AgLuTe2 in P3m1 by HSE06 -> calculated smallest direct gap 2.46 eV
NbRuN in P4/nmm by PBEsol -> minimum optical phonon frequency ω_min at the Γ point (imaginary modes negative) 96.95 cm⁻¹
rutile GeO2 in P42/mnm by PBEsol -> Voigt–Reuss–Hill shear modulus 132.5 GPa, Young's modulus E in the Hill approximation 333.4 GPa, single-crystal elastic constant C11 293.1 GPa, single-crystal elastic constant C12 171.9 GPa, single-crystal elastic constant C13 166.6 GPa, single-crystal elastic constant C33 533.9 GPa; vs observed: shear modulus = 150.8 GPa (rutile structure, 298 K, isotropic average), Young's modulus = 378 GPa (tetragonal, isotropic average), C11 = 337.2 GPa (single crystal, ultrasonics), C12 = 188.2 GPa (rutile structure, 298 K), C13 = 187.4 GPa (single crystal, ultrasonics), C33 = 599.4 GPa (rutile structure, 298 K)
hexagonal La2O3 in P-3m1, -3.6% uniaxial strain along [0001], other dimensions held by WC -> effective mass of electrons 1.21 mₑ